Q: What does DFT-r2SCAN give for ZrMnAu6 (space group C2/m)?
A: The mean atomic volume is 17.7 Å³ per atom.

Q: What does DFT-r2SCAN give for Nb5Cu4Si4 (space group I4/m)?
A: The electron occupation of the 4d subshell per niobium atom is 4.4, the occupied Nb 4d band centre relative to EF is -2.46 eV, the electron occupation of the 3d subshell per copper atom is 9.7, the occupied Cu 3d band centre relative to EF is -3.80 eV, the electron occupation of the 3p subshell per silicon atom is 3.1 and the occupied Si 3p band centre relative to EF is -3.84 eV.

Task: estimate the DFT-r2SCAN result for Ge_i migration in wurtzite beryllium monoxide (net charge +4) (remark: In r2SCAN another form that isn't compact lies up to 0.2 eV below the one that the barrier counts from).
Answer: migration barrier in all three dimensions 2.89 eV

Q: What does DFT-r2SCAN give for CsTlTeF6 (space group P3)?
A: The effective mass of electrons in the (001) plane is 1.4 mₑ and the c-axis electron effective mass is 0.91 mₑ.

Q: What does DFT-r2SCAN give for RbK2PaF8 (space group I-4m2)?
A: The r²SCAN energy gap without spin-orbit interaction is 5.05 eV.

Q: What does DFT-r2SCAN give for HfPd4Al5 (space group P4/mmm)?
A: The EFG Vzz (Hf) is 12.2 ×10²¹ V/m², the η of the EFG at Hf is 0.00, the unsigned quadrupole coupling constant (QCC) of Hf is 995 MHz and the highest NQR transition frequency for Hf is 213 MHz.

Q: What does r2SCAN+rVV10 give for rhombohedral Bi3Se4(0001) grown on tetragonal SnO2(101)?
A: The minimum interfacial distance is 2.12 angstrom and the interface dipole potential step ΔV is -1.18 eV.

Q: What does DFT (LDA) give for V3Cu (space group Cmmm)?
A: The mean atomic volume is 12.1 Å³ per atom.

Task: estimate the DFT-PBEsol result for Mn_Cr in CrTi3TaC5 (space group R3m) (1 of 4 replaced) (remark: doubtful: the cells may differ in a second way, such as a distortion that only some of them made, so their differences needn't come from the stated change).
Answer: near-Fermi-level density of states (DOS, window half-width ≈ 0.4 eV) 0.282 states/eV per atom, spin polarization near the Fermi level 7.20 % and net spin magnetic moment per cell 3.697 μB

Q: What does DFT-r2SCAN give for KYI4 (space group C2/m)?
A: The r²SCAN energy gap without spin-orbit interaction is 2.55 eV.

Task: estimate the r2SCAN+U result for NiCoFeO4 (space group Imma).
Answer: formation energy relative to the convex hull 12 meV per atom and mass density 5.73 g/cm³

Task: estimate the r2SCAN+rVV10 result for CsAcMgTe3 (space group P2_1/m).
Answer: formation energy relative to the convex hull 40 meV per atom, cohesive energy of the solid 3.83 eV/atom, mass density 4.87 g/cm³ and formation energy per atom including spin-orbit coupling -1.497 eV/atom

Q: What does r2SCAN+rVV10 give for BaSr3Pd (space group Cmmm)?
A: The EFG Vzz (Ba) is 3.65 ×10²¹ V/m², the η of the EFG at Ba is 0.91, the unsigned quadrupole coupling constant (QCC) of Ba is 20.8 MHz and the highest NQR transition frequency for Ba is 11.8 MHz.

Q: What does the RPA on formation and cohesion (on r2SCAN's orbitals) give for Rh3PtAl4 (space group P4/mmm)?
A: The formation energy in the random phase approximation is -1.06 eV/atom and the RPA atomization energy per atom is 5.49 eV/atom.

Q: What does r2SCAN+rVV10 with HSE06 band edges give for the Mo(110)/YF3(010) interface?
A: The n-type Schottky barrier height is 3.46 eV.

Task: estimate the HSE06+D3 result for MgSnP2 (space group I-42d).
Answer: mean atomic volume 24.0 Å³ per atom

Task: estimate the r2SCAN+U result for Mn2Ti3O8 (space group C2/m) (absolute temperature 300 K).
Answer: heat-carrier mean free path (median) 22 nm, v_median of heat-carrying phonons 4.1 km s⁻¹ and median τ of heat-carrying phonons 4.6 ps

Experimentally, InPO4 (Cmcm) has a volume of 11.75 Å³/atom (diffraction).
Task: estimate the SevenNet-0 (machine-learned potential) result for InPO4 (space group F-43m).
Answer: mean atomic volume 22.9 Å³ per atom

Task: estimate the HISS+SOC result for Ga5AlP4As2 (space group Cm) (remark: doubtful).
Answer: average electron effective mass 0.32 mₑ

Q: What does r2SCAN+rVV10 give for ZnGeF4 (space group P-1)?
A: The EFG Vzz (Ge) is -17.4 ×10²¹ V/m², the η of the EFG at Ge is 0.27, the unsigned quadrupole coupling constant (QCC) of Ge is 82.6 MHz and the highest NQR transition frequency for Ge is 13.7 MHz.

Experiment gives LuAsO4 (I41/amd) a highest zone-centre phonon of 905 cm⁻¹ (polarised Raman).
Q: What does r2SCAN+D3(BJ)-ATM give for scheelite-type lutetium orthoarsenate (remark: without LO-TO splitting)?
A: The highest phonon wavenumber at q = 0 (without LO–TO splitting) is 828 cm⁻¹.

Task: estimate the r2SCAN+rVV10 result for FrSn2Cl5 (space group I4/mcm).
Answer: ΔHf -1.53 eV/atom

Q: What does r2SCAN+rVV10 give for LaPd2GeSb (space group P4/nmm)?
A: The blueshift of the highest-frequency Raman-active mode under 1% linear compression is 15.4 cm⁻¹.

Task: estimate the DFT-r2SCAN result for a mercury hydroxyfluoride(010) slab (space group P2_12_12_1) (terminated by OF over Hg2H2, from the bulk band edges).
Answer: VBM depth below vacuum 6.97 eV

Q: What does r2SCAN+U give for Mg3FeO4 (space group C2/m)?
A: The maximum atomic magnetic moment μ_max is 3.41 μB, the μ0M is 0.00 T and the energy advantage of parallel spin alignment over the best alternative arrangement is -4 meV per magnetic atom.

Task: estimate the DFT-r2SCAN result for F_i in α-quartz silicon(IV) oxide (remark: F_i(+1) can rearrange into a lower defect; F_i can rearrange into a lower defect).
Answer: trap level Et − Ev (+/0) -0.11 eV

Task: estimate the WC result for Ga5P4Sb (space group R3m) (remark: doubtful: it includes the strain energy of another functional's geometry).
Answer: ΔHf -0.29 eV/atom

Q: What does DFT-HSE06 give for Cu3Te6BrCl2 (space group P1)?
A: The ΔHf is -0.22 eV/atom.

Q: What does r2SCAN+U give for manganomanganic oxide (space group I4_1/a)?
A: The elastic stiffness C11 is 224 GPa, the elastic stiffness C12 is 107 GPa, the elastic stiffness C13 is 141 GPa, the elastic stiffness C33 is 218 GPa, the elastic stiffness C44 is 74.3 GPa and the elastic stiffness C66 is 36.6 GPa.

Q: What does DFT-r2SCAN give for BaPdO2 (space group Cmcm) (remark: elastically unstable)?
A: The elastic stiffness C11 is 128 GPa, the elastic stiffness C12 is 58.6 GPa, the elastic stiffness C13 is 16.1 GPa, the elastic stiffness C22 is 151 GPa, the elastic stiffness C23 is 46.2 GPa and the elastic stiffness C33 is 130 GPa.

Task: estimate the DFT-r2SCAN result for Ti2Ir2PdCuAl2 (space group P-4m2).
Answer: ΔHf -0.81 eV/atom

Q: What does r2SCAN+rVV10 give for monoammine lithium borohydride (space group Pnma)?
A: The ΔHf is -0.39 eV/atom.